Simulation summary

With PBE, we obtain for trigonal C₂ClSc₃ [#164] a mean atomic volume of 15.1 Å³/atom.
Calculations on orthorhombic Au₂Br₃Cl₃Cs₂ [#42] (-1.2% isotropic strain within the (100) plane) with PBE0@PBE yield a calculated E_gap of 1.79 eV.
Calculations on a nanosheet of SbScSeTe₂ (two monolayers stacked with a 180° twist, selenium above deeper-lying tellurium) with PET-OMAD-S+D3(BJ) (machine-learned potential) yield an interlayer binding energy Eb of the two sheets of 0.668 J m-2.
Calculations on tetragonal Ag₂Cd₄Gd [#139] with r2SCAN yield a ρ of 9.22 g/cm³, a signed distance to the hull of all other phases (positive above) of 14 meV/atom, a cohesive energy per atom of 2.19 eV per atom and a density of states at the Fermi energy of 0.33 per eV per atom.
With PBEsol+DMFT at 600 K with a fixed double counting, paramagnetic, we obtain for LiNi₂O₄ spinel (double counting: fixed, kelvin: 600) a calculated paramagnetic-phase band gap from dynamical mean-field theory of 0.0 eV, a m*/m_band (DMFT) of 1.7, a DMFT Sommerfeld coefficient Cel/T per formula unit of 34.2 mJ/(mol K²), a largest long-lived local moment along one axis in paramagnetic DMFT of 0.5 Bohr magnetons and a largest instantaneous local magnetic moment along one axis from DMFT of 1.27 Bohr magnetons.
With r2SCAN+U, we obtain for hexagonal AlFeIn₂O₆ [#187] a net spin moment of 0.00 μB/atom.
With PET-OMAD-S (machine-learned potential), we obtain for BeHg3Te4 [P-43m] a K0 of 47 GPa.
With r2SCAN, we obtain for tetragonal CeMn₄Sc [#119] a mean atomic volume of 18.4 Å³/atom.
With r2SCAN, we obtain for rhombohedral Co₉Fe₂Ni₆Y₂ [#166] a maximum atomic magnetic moment μ_max of 2.95 Bohr magnetons, a saturation magnetization of 1.15 T, an unsigned degree of spin polarisation at EF of 60 % and a min(E_non-FM) − EFM of 127.7 meV per magnetic atom.
With r2SCAN, we obtain for monoclinic NiP₄Pt [#14] a net spin moment of 0.00 μB/atom.
Calculations on Rb2KInF6 [Fm-3m] with DD-r2SCANH with spin-orbit coupling yield a lowest direct band-to-band transition energy minus band gap in DD-r2SCANH of 0.30 eV.
With PET-OMat-S (machine-learned potential), we obtain for hexagonal nickel monoselenide a shear modulus (VRH average) of 27.38 GPa, a Hill Young's modulus EH of 75.86 GPa, a stiffness matrix element C11 of 151.8 GPa, a stiffness matrix element C12 of 98.24 GPa, a stiffness matrix element C13 of 83.43 GPa and a stiffness matrix element C33 of 158.0 GPa.
Calculations on monoclinic Cs₃F₅Fe [#15] with r2SCAN+U yield a mean atomic volume of 22.9 Å³/atom.
With r2SCAN, we obtain for trigonal La₂Si₂Te₂Yb [#164] a net spin moment of 0.00 μB/atom.
With PBEsol, we obtain for B2 AuZn [#221] a mean atomic volume of 15.2 Å³/atom. Experiment gives AuZn (Pm-3m) a volume of 15.48 Å³/atom (diffraction).
With r2SCAN, we obtain for monoclinic Bi₂Cs₃Cu [#12] a ρ of 5.16 g/cm³, a cohesive energy per atom of 2.04 eV per atom and a density of states at the Fermi energy of 0.075 per eV per atom.